CaWO4 (scheelite, I41/a, 24 atoms per cell, 298 K, recovered after high-pressure laser heating, powder XRD) | measured | unit cell volume 312.4 Å³
AgH5C3S2O (P21/c, 48 atoms per cell, 100 K, diffraction) | measured | unit cell volume 593.2 Å³